DFT results

Task: estimate the DFT (r2SCAN) result for Sr2CuAu3Ge4 (space group P-4m2).
Answer: ΔE_hull 22 meV atom⁻¹, cohesive energy of the solid 3.80 eV atom⁻¹, DOS(EF) 0.35 per eV per atom, unrenormalized Sommerfeld coefficient γ0 8.3 mJ/(mol K²), theoretical density 8.93 g/cc and formation enthalpy with spin-orbit coupling -0.487 eV atom⁻¹

Task: estimate the DFT (r2SCAN) result for Ir3NiSr2As4 (space group P-4m2).
Answer: ΔE_hull 81 meV atom⁻¹, cohesive energy of the solid 4.76 eV atom⁻¹, DOS(EF) 0.53 per eV per atom, unrenormalized Sommerfeld coefficient γ0 12.4 mJ/(mol K²), theoretical density 9.88 g/cc and formation enthalpy with spin-orbit coupling -0.641 eV atom⁻¹

Task: estimate the DFT (r2SCAN) result for CuRuCoTa (space group Pmmm).
Answer: ΔE_hull 89 meV atom⁻¹, cohesive energy of the solid 5.84 eV atom⁻¹, DOS(EF) 0.41 per eV per atom, unrenormalized Sommerfeld coefficient γ0 3.84 mJ/(mol K²), theoretical density 12.65 g/cc and formation enthalpy with spin-orbit coupling -0.129 eV atom⁻¹

Experimentally, HfNi3 (P63/mmc) has a formation enthalpy of -0.52 eV per atom.
Task: estimate the DFT (r2SCAN) result for beta-HfNi3 (space group P63/mmc).
Answer: ΔE_hull 0.0 meV atom⁻¹, cohesive energy of the solid 5.58 eV atom⁻¹, DOS(EF) 0.24 per eV per atom, unrenormalized Sommerfeld coefficient γ0 2.24 mJ/(mol K²), theoretical density 11.7 g/cc and formation enthalpy with spin-orbit coupling -0.506 eV atom⁻¹

Q: What does DFT (r2SCAN) give for Ir2NbZrCa (space group I-4m2)?
A: The ΔE_hull is 6 meV atom⁻¹, the cohesive energy of the solid is 6.36 eV atom⁻¹, the DOS(EF) is 0.51 per eV per atom, the unrenormalized Sommerfeld coefficient γ0 is 6.05 mJ/(mol K²), the theoretical density is 9.43 g/cc and the formation enthalpy with spin-orbit coupling is -0.665 eV atom⁻¹.

Task: estimate the DFT (r2SCAN) result for ordered TiSb0.5As0.25P0.25 (space group P-3m1).
Answer: ΔE_hull 3 meV atom⁻¹, cohesive energy of the solid 4.69 eV atom⁻¹, DOS(EF) 0.36 per eV per atom, unrenormalized Sommerfeld coefficient γ0 1.72 mJ/(mol K²), theoretical density 6.05 g/cc and formation enthalpy with spin-orbit coupling -0.930 eV atom⁻¹

Task: estimate the DFT (r2SCAN) result for Al3Cr2Ta4C3 (space group C2/c).
Answer: ΔE_hull 111 meV atom⁻¹, cohesive energy of the solid 6.44 eV atom⁻¹, DOS(EF) 0.31 per eV per atom, unrenormalized Sommerfeld coefficient γ0 8.9 mJ/(mol K²), theoretical density 9.68 g/cc and formation enthalpy with spin-orbit coupling -0.408 eV atom⁻¹

Q: What does DFT (r2SCAN) give for Mg2FeRh3 (space group P4/mmm)?
A: The ΔE_hull is 1 meV atom⁻¹, the cohesive energy of the solid is 4.50 eV atom⁻¹, the DOS(EF) is 0.29 per eV per atom, the unrenormalized Sommerfeld coefficient γ0 is 4.14 mJ/(mol K²) and the theoretical density is 8.02 g/cc.